Formula, Space group, Case, Method, Result, expt.
LaPtAu, "Pmma, #51", -, HSE06, calculated electronic band gap 0.00 eV, -
Nd₂CdGe₂ (1 0 0) surface, "P4/mbm, #127", "terminated by a half layer of Cd, with Ge beneath", r²SCAN, surface energy per unit area 1.10 J m⁻², -
B₄AlPSb₄, "R3m, #160", -, HSE06, electronic DOS in a window of about ±0.2 eV centered on the Fermi energy 0.118 states/eV per atom, -
Ho₃Ru₂Ge₃ (1 0 0) surface, "Cmcm, #63", "Ho₃Ru₂Ge₃-terminated, with Ho₃Ru₂Ge₃ beneath", r²SCAN, isotropic part of the surface stress tensor (positive for tension) 2.3 N/m, -
Ca₄VO₅, "R3̄m, #166", -, r²SCAN, magnetic moment per atom 0.00 μ_B/atom, -
Ni₂FeNbO₆, "R3, #146", at 300 K, r2SCAN+U, phonon thermal conductivity (κ_ph) 8.5 W/(m K); κ_lat without phonon-isotope scattering 8.6 W/(m K); lattice thermal conductivity at a grain size of 100 nm 5.3 W/(m K); phonon thermal diffusivity 2.8 mm²/s; isochoric heat capacity per unit volume 3.06 MJ/(m³ K); heat-capacity-weighted anharmonic phonon linewidth as a percentage of frequency 2.0, -
α-AgGaO₂, "R3̄m, #166", -2% biaxial strain in the (0001) plane, vdW-DF-C09, atomic volume 11.7 A^3/atom, "unstrained AgGaO2 (Pna21): volume = 13.59 Å³/atom (293 K, diffraction)"
Pt₅B₂, "C2/c, #15", -, r²SCAN, Bader partial charge averaged over Pt sites -0.18 e; Bader partial charge averaged over B sites 0.44 e, -
NbAuAl2, P4/mmm, -, PBEsol, wavenumber of the lowest-lying optical phonon at the Brillouin zone centre (negative if imaginary) 58.18 1/cm, -
AgScSnS₄, "Imma, #74", -, r²SCAN, shear modulus 24.4 GPa; Young's modulus (Y) 65.7 GPa; Poisson's ratio 0.35; calculated density 4.26 g/cm³; bulk modulus under hydrostatic loading 71.3 GPa; universal elastic anisotropy index 0.91, -
C₆H₆NNaO₃S, "P2₁/c, #14", "fluorine incorporated on the oxygen sublattice, site 4e at 0.09 0.24 0.46, in equilibrium with the phases into which the crystal would decompose", r2SCAN+rVV10 with HSE06 band edges, defect formation energy E^f for a mid-gap Fermi level 1.68 eV, -
Na₂CeCuF₈, "P1̄, #2", -, r²SCAN, magnetic moment per atom 0.08 μ_B/atom, -
Y₂Pt, "Pnma, #62", "zinc incorporated on the platinum sublattice, 1 in 8", PBEsol, energy of substitution 2.16 eV, -
KNaBeGeCl₆, "R3, #146", -, MACE-MPA-0 (machine-learned potential), polycrystalline shear modulus in the Voigt-Reuss-Hill approximation 4.66 GPa; E_VRH 12.44 GPa; C11 21.39 GPa; C12 10.76 GPa; C13 9.35 GPa; C33 14.46 GPa, -
chalcopyrite CdSnAs₂, -, +2% uniaxial strain along [110], LDA, E_strained − E_unstrained 2.431 meV atom⁻¹; stress along the uniaxial loading direction (positive for tension) 1.426 GPa, -
VIBr, "P2₁/m, #11", -, r2SCAN+U+rVV10, hole eff. mass (b direction) 3.9 m_0, -